Simulation summary

Q: What does PBEsol give for rock-salt BaO [Fm-3m] (remark: without LO-TO splitting)?
A: The highest zone-center phonon frequency is 78 cm-1.
Experimentally, it has a highest zone-centre phonon of 146 cm⁻¹ (infrared TO mode).

Task: estimate the LDA result for zinc-blende BeTe (pressurized to 1.5 GPa).
Answer: volume 21.0 Å³/atom

Task: estimate the r²SCAN+rVV10 result for Al5SbAs4 [Imm2, orthorhombic].
Answer: mean mass of the heavier carrier 0.35 mₑ

Task: estimate the r²SCAN+U result for Ni3V2O6 [P-1, triclinic] (remark: the magnetic order is undecided).
Answer: largest atomic moment 1.68 μB

Q: What does r²SCAN give for SrCr2UO6 [Pmn2_1, orthorhombic]?
A: The theoretical band gap is 0.95 eV.

Task: estimate the r²SCAN result for BaSr2Ca [F-43m, cubic].
Answer: formation energy 0.03 eV/atom

Task: estimate the r²SCAN result for PtBeSi [Pnma].
Answer: density 9.86 g/cm³, energy above competing phases 151 meV/atom, cohesive energy 5.14 eV/atom and states at Fermi level 0.22 per eV per atom

Task: estimate the r²SCAN result for CeIr3B2 [P6/mmm].
Answer: shear modulus 126 GPa and Young's modulus 325 GPa

Task: estimate the r²SCAN+D3(BJ) result for CdCl2 [R-3m, rhombohedral] (+2.4% [11-20] uniaxial strain).
Answer: energy relative to the unstrained cell 1.903 meV/atom and uniaxial stress, positive in tension 1.063 GPa

Task: estimate the PBEsol result for Na2HgO2 [I4/mmm] (-4.5% biaxial strain in the (001) plane).
Answer: transverse speed of sound in a polycrystal 2.044 km/s and elastic Debye temperature 280.8 K

Q: What does PBEsol+D3(BJ) give for MgBe2N2 [P-3m1, trigonal]?
A: The theoretical smallest direct gap is 5.052 eV.

Task: estimate the r²SCAN+rVV10 result for CsRb3AuI3 [Pm-3m, cubic].
Answer: density 4.06 g/cm³, energy above competing phases 64 meV/atom and cohesive energy 2.74 eV/atom